the Bethe-Salpeter equation (on r2SCAN's bands) run on SrCl2 (P4/nmm), gap: G0W0 finished: BSE binding energy of the lowest singlet exciton = 0.693 eV, E(first bright exciton) − E(S1) = 0.000 meV, total oscillator strength of the lowest bright exciton = 2.85 per nm³, singlet–triplet energy gap ΔEST = 119.6 meV
an independent-particle absorption spectrum (r2SCAN, shifted to HSE06's gap) run on Hg2PtI6 (P-1), gap: HSE06, wavelength: 589, thickness: 500 finished: calculated blueshift of the optical absorption onset from the electronic band gap = 0.37 eV, refractive index at 589 nm = 2.89, birefringence (λ = 589 nm) = 0.430
r2SCAN+D3(BJ)-ATM run on MgS (P6_3mc) finished: electron band mass = 0.28 m_e
DFT-PBEsol run on rutile HfO2 (P42/mnm) finished: average volume per atom = 12 Å³/atom [experiment: HfO2 (P21/c): volume = 11.53 Å³/atom (diffraction)]
r2SCAN+U+rVV10 run on Fe2WO6 (Pbcn) finished: formation energy = -1.9 eV per atom
DFT (r2SCAN) run on YSc2GaN4 (Cmmm), with the lattice vectors of YSc2InN4 finished: calculated band-gap energy = 1.0 eV
r2SCAN+rVV10 run on NaGeAs (R3m) finished: average volume per atom = 23 Å³/atom
DFT (r2SCAN) run on Cs3AgGe4 (Pmmn) finished: average volume per atom = 37 Å³/atom
r2SCAN+rVV10 run on Mn4SnTe5 (C222_1) finished: mass per unit volume = 6.25 g/cm3, cohesive energy (E_coh) = 3.42 eV per atom
DFT-PBEsol run on ZrTiN2 (P4/nmm), m/n superlattice, m = 2, n = 2 finished: mass per unit volume = 6.498 g/cm3, average nearest-neighbour interatomic distance = 2.113 Å, lattice parameter along the a axis = 3.123 Å, unit-cell parameter c = 8.756 Å, mean separation ⟨d⟩ between zirconium and its 6 closest neighbors = 2.225 Å, mean separation ⟨d⟩ between titanium and its 6 closest neighbors = 2.179 Å
r2SCAN+rVV10 with independent particles and r2SCAN+rVV10's gap run on SbTeI (C2/m) finished: high-frequency dielectric constant ε∞ in the independent-particle approximation = 12.76, difference in optical absorption threshold between polarizations = 0.20 eV
DFT (r2SCAN) run on Pb2Th3O8 (P4/mmm) finished: net magnetic moment μ = 0.0 μB per atom
DFT-PBE run on MgZnO2 (Pmc2_1) finished: εs = 8
DFT-PBEsol run on LaVBN (P4/nmm), with the lattice vectors of LaNiBN finished: average nearest-neighbour interatomic distance = 1.834 Å, average nearest-neighbor distance at the 4-coordinate V site = 2.233 Å
DFT-PBE run on rock-salt LiF, uniaxially strained by +1% along [001] (remark: doubtful) finished: directionally averaged hole effective mass (harmonic mean) = 2.352 m_e
DFT-PBE run on LuRu (Pm-3m) finished: mass per unit volume = 12.32 g/cm3, energy relative to the most stable decomposition products = -5 meV/atom, cohesive energy (E_coh) = 5.84 eV per atom, electronic DOS g(EF) = 1.09 per eV per atom